PBEsol run on Ag5PdSn2 [I4/mmm] finished: mean coefficient of linear thermal expansion at T = 300 K = 19.57 ppm/°C, thermodynamic Grüneisen parameter γth at 300 K = 2.855, Cp(300 K) = 207.12 J/(mol K), entropy at 298.15 K = 360.64 J/(mol K)
PBEsol run on ScTiAl6 [Fm-3m] finished: mean coefficient of linear thermal expansion at T = 300 K = 12.12 ppm/°C, thermodynamic Grüneisen parameter γth at 300 K = 1.601, Cp(300 K) = 181.68 J/(mol K), entropy at 298.15 K = 184.24 J/(mol K)
PBEsol run on WSi [P213] finished: mean coefficient of linear thermal expansion at T = 300 K = 6.303 ppm/°C, thermodynamic Grüneisen parameter γth at 300 K = 1.818, Cp(300 K) = 45.36 J/(mol K), entropy at 298.15 K = 55.60 J/(mol K)
r2SCAN run on InVO4 [Cmcm] finished: mean coefficient of linear thermal expansion at T = 300 K = 4.759 ppm/°C, thermodynamic Grüneisen parameter γth at 300 K = 0.508, Cp(300 K) = 110.04 J/(mol K), entropy at 298.15 K = 114.12 J/(mol K)
r2SCAN run on Sc6AlSnC2 [Fm-3m] finished: mean coefficient of linear thermal expansion at T = 300 K = 7.618 ppm/°C, thermodynamic Grüneisen parameter γth at 300 K = 1.258, Cp(300 K) = 217.5 J/(mol K), entropy at 298.15 K = 241.1 J/(mol K)
r2SCAN run on Sn3C5 [P-43m] finished: mean coefficient of linear thermal expansion at T = 300 K = 5.602 ppm/°C, thermodynamic Grüneisen parameter γth at 300 K = 1.248, Cp(300 K) = 141.84 J/(mol K), entropy at 298.15 K = 136.48 J/(mol K)
r2SCAN run on fluorite-type HgF2 finished: mean coefficient of linear thermal expansion at T = 300 K = 18.90 ppm/°C, Cp(300 K) = 71.46 J/(mol K), entropy at 298.15 K = 97.41 J/(mol K)
r2SCAN run on AlIn3P4 [Cm] finished: mean coefficient of linear thermal expansion at T = 300 K = 3.915 ppm/°C, thermodynamic Grüneisen parameter γth at 300 K = 0.569, Cp(300 K) = 177.20 J/(mol K), entropy at 298.15 K = 232.00 J/(mol K)
PBEsol run on Zr3SnO8 [Immm] finished: mean coefficient of linear thermal expansion at T = 300 K = 2.761 ppm/°C, thermodynamic Grüneisen parameter γth at 300 K = 0.656, Cp(300 K) = 232.7 J/(mol K), entropy at 298.15 K = 229.2 J/(mol K)
LDA run on Pb [Fm-3m] finished: mean coefficient of linear thermal expansion at T = 300 K = 22.48 ppm/°C, thermodynamic Grüneisen parameter γth at 300 K = 2.443, Cp(300 K) = 26.40 J/(mol K), entropy at 298.15 K = 61.56 J/(mol K) [observed: linear thermal expansion coefficient 29 10⁻⁶/K (at STP), Grüneisen parameter 2.73 (293 K, from expansion), heat capacity 26.5 J/(mol K) (fcc, 298 K), standard entropy 64.81 J/(mol K) (cubic, 298 K)]
PET-OMAD-S (machine-learned potential) run on WC-type MoN [P-6m2] finished: mean coefficient of linear thermal expansion at T = 300 K = 6.906 ppm/°C, thermodynamic Grüneisen parameter γth at 300 K = 2.001, Cp(300 K) = 40.40 J/(mol K), entropy at 298.15 K = 38.46 J/(mol K)
PET-OMAD-S (machine-learned potential) run on MnSi [Pm-3m] finished: mean coefficient of linear thermal expansion at T = 300 K = 9.482 ppm/°C, thermodynamic Grüneisen parameter γth at 300 K = 1.993, Cp(300 K) = 43.24 J/(mol K), entropy at 298.15 K = 41.32 J/(mol K) [observed: MnSi (B20, P213): heat capacity 45.9 J/(mol K) (298.15 K), standard entropy 47.1 J/(mol K) (298.15 K)]
r2SCAN run on HfIn3N4 [Pm-3m] finished: mean coefficient of linear thermal expansion at T = 300 K = 13.32 ppm/°C, thermodynamic Grüneisen parameter γth at 300 K = 2.658, Cp(300 K) = 179.04 J/(mol K), entropy at 298.15 K = 208.40 J/(mol K)
r2SCAN run on BaCa5Si2O2 [Imm2] finished: mean coefficient of linear thermal expansion at T = 300 K = 12.89 ppm/°C, thermodynamic Grüneisen parameter γth at 300 K = 1.327, Cp(300 K) = 231.9 J/(mol K), entropy at 298.15 K = 305.4 J/(mol K)
r2SCAN run on A15 Nb3Ir finished: mean coefficient of linear thermal expansion at T = 300 K = 5.330 ppm/°C, thermodynamic Grüneisen parameter γth at 300 K = 1.612, Cp(300 K) = 96.72 J/(mol K), entropy at 298.15 K = 131.88 J/(mol K)
PBEsol run on Ti3GeO8 [C222] finished: mean coefficient of linear thermal expansion at T = 300 K = 4.020 ppm/°C, thermodynamic Grüneisen parameter γth at 300 K = 0.825, Cp(300 K) = 220.8 J/(mol K), entropy at 298.15 K = 195.2 J/(mol K)
PBEsol run on xenotime YPO4 [I41/amd] finished: mean coefficient of linear thermal expansion at T = 300 K = 4.629 ppm/°C, α⊥c(300 K) = 4.349 ppm/°C, linear thermal expansivity along c at 300 K = 5.187 ppm/°C, thermodynamic Grüneisen parameter γth at 300 K = 0.847, Cp(300 K) = 100.62 J/(mol K), entropy at 298.15 K = 93.60 J/(mol K) [observed: linear thermal expansion coefficient 6.2 10⁻⁶/K (zircon, 293 to 1273 K, dilatometer), linear thermal expansion coefficient 5.4 10⁻⁶/K (xenotime, high-temperature XRD), linear thermal expansion coefficient 5.9 10⁻⁶/K (zircon, along c, 293 to 793 K, high-temperature XRD), heat capacity 103.81 J/(mol K) (298 K), standard entropy 93.84 J/(mol K) (298.15 K, experimental value quoted from Gavrichev et al. 2010)]
PBEsol run on cassiterite (SnO2) finished: mean coefficient of linear thermal expansion at T = 300 K = 3.558 ppm/°C, thermodynamic Grüneisen parameter γth at 300 K = 0.779, Cp(300 K) = 56.58 J/(mol K), entropy at 298.15 K = 54.99 J/(mol K) [observed: linear thermal expansion coefficient 3.4 10⁻⁶/K (300 K, average over axes), Grüneisen parameter 0.892 (rutile, 298 K, thermodynamic, from measured expansion, bulk modulus and heat capacity), heat capacity 52.59 J/(mol K) (298.15 K, evaluated compilation), standard entropy 49 J/(mol K) (tetragonal, 298.15 K)]
PET-OMAD-S (machine-learned potential) run on YInP2O8 [I-4m2] finished: mean coefficient of linear thermal expansion at T = 300 K = 5.665 ppm/°C, α⊥c(300 K) = 5.462 ppm/°C, linear thermal expansivity along c at 300 K = 6.071 ppm/°C, thermodynamic Grüneisen parameter γth at 300 K = 0.925, Cp(300 K) = 204.5 J/(mol K), entropy at 298.15 K = 199.6 J/(mol K)
PET-OMAD-S (machine-learned potential) run on α-Ti finished: mean coefficient of linear thermal expansion at T = 300 K = 1.789 ppm/°C, thermodynamic Grüneisen parameter γth at 300 K = 0.252, Cp(300 K) = 23.31 J/(mol K), entropy at 298.15 K = 30.35 J/(mol K) [observed: linear thermal expansion coefficient 8.6 10⁻⁶/K (α, 293 K), Grüneisen parameter 1.18 (at normal volume (V/V0 = 1)), heat capacity 25 J/(mol K) (298.15 K, evaluated compilation), standard entropy 30.63 J/(mol K) (α, 298 K)]
PET-OMAD-S (machine-learned potential) run on half-Heusler TiPtGe [F-43m] finished: mean coefficient of linear thermal expansion at T = 300 K = 7.388 ppm/°C, thermodynamic Grüneisen parameter γth at 300 K = 1.564, Cp(300 K) = 70.14 J/(mol K), entropy at 298.15 K = 93.00 J/(mol K)
PET-OMAD-S (machine-learned potential) run on K3TlBr4 [Pm-3m] finished: mean coefficient of linear thermal expansion at T = 300 K = 36.60 ppm/°C, thermodynamic Grüneisen parameter γth at 300 K = 1.575, Cp(300 K) = 207.04 J/(mol K), entropy at 298.15 K = 415.12 J/(mol K)
PBEsol run on δ-WN [P-6m2] finished: mean coefficient of linear thermal expansion at T = 300 K = 7.893 ppm/°C, thermodynamic Grüneisen parameter γth at 300 K = 2.800, Cp(300 K) = 42.66 J/(mol K), entropy at 298.15 K = 48.00 J/(mol K)
PET-OMAD-S (machine-learned potential) run on NaCl-type InTe finished: mean coefficient of linear thermal expansion at T = 300 K = 25.68 ppm/°C, thermodynamic Grüneisen parameter γth at 300 K = 2.480, Cp(300 K) = 52.04 J/(mol K), entropy at 298.15 K = 99.94 J/(mol K) [observed: InTe (I4/mcm): heat capacity 50.68 J/(mol K) (298.15 K, adiabatic calorimetry), standard entropy 105.7 J/(mol K) (298 K)]
PBEsol run on Mg3NBi [Pm-3m] finished: mean coefficient of linear thermal expansion at T = 300 K = 14.57 ppm/°C, thermodynamic Grüneisen parameter γth at 300 K = 1.585, Cp(300 K) = 112.30 J/(mol K), entropy at 298.15 K = 134.65 J/(mol K)
r2SCAN run on InGa3N4 [Cm] finished: mean coefficient of linear thermal expansion at T = 300 K = 3.692 ppm/°C, thermodynamic Grüneisen parameter γth at 300 K = 0.809, Cp(300 K) = 145.52 J/(mol K), entropy at 298.15 K = 142.80 J/(mol K)
PET-OMAD-S (machine-learned potential) run on CuAgB2S4 [I-4] finished: mean coefficient of linear thermal expansion at T = 300 K = 7.939 ppm/°C, thermodynamic Grüneisen parameter γth at 300 K = 1.179, Cp(300 K) = 160.32 J/(mol K), entropy at 298.15 K = 183.76 J/(mol K)
r2SCAN run on SiSe2 [I-42d] finished: mean coefficient of linear thermal expansion at T = 300 K = 10.27 ppm/°C, thermodynamic Grüneisen parameter γth at 300 K = 0.523, Cp(300 K) = 66.69 J/(mol K), entropy at 298.15 K = 96.18 J/(mol K) [observed: SiSe2 (phase not stated): standard entropy 94.2 J/(mol K) (298 K)]
r2SCAN run on Bi2Pt [Fm-3m] finished: mean coefficient of linear thermal expansion at T = 300 K = 12.68 ppm/°C, thermodynamic Grüneisen parameter γth at 300 K = 2.289, Cp(300 K) = 76.53 J/(mol K), entropy at 298.15 K = 150.21 J/(mol K) [observed: Bi2Pt (α): linear thermal expansion coefficient 11 10⁻⁶/K (293 K)]
PET-OMAD-S (machine-learned potential) run on GeO2 [Fddd] finished: mean coefficient of linear thermal expansion at T = 300 K = 4.814 ppm/°C, thermodynamic Grüneisen parameter γth at 300 K = 0.910, Cp(300 K) = 53.16 J/(mol K), entropy at 298.15 K = 45.93 J/(mol K) [observed: GeO2 (amorphous, glass): linear thermal expansion coefficient 7.63 10⁻⁶/K (298 to 573 K); GeO2 (phase not stated): heat capacity 12.45 cal/(mol K) (298 K); GeO2 (rutile, P42/mnm): Grüneisen parameter 1.166 (293 K, thermal, from Hill average bulk modulus, ultrasonic pulse); GeO2 (tetragonal, P42/mnm): standard entropy 39.71 J/(mol K) (298 K)]
r2SCAN run on LuInSi2O7 [C2] finished: mean coefficient of linear thermal expansion at T = 300 K = 1.885 ppm/°C, thermodynamic Grüneisen parameter γth at 300 K = 0.393, Cp(300 K) = 186.8 J/(mol K), entropy at 298.15 K = 186.4 J/(mol K)
r2SCAN run on AlB2-type YB2 finished: mean coefficient of linear thermal expansion at T = 300 K = 6.455 ppm/°C, thermodynamic Grüneisen parameter γth at 300 K = 1.300, Cp(300 K) = 54.99 J/(mol K), entropy at 298.15 K = 46.41 J/(mol K) [observed: linear thermal expansion coefficient 8.5 10⁻⁶/K (along c, 300 to 900 K)]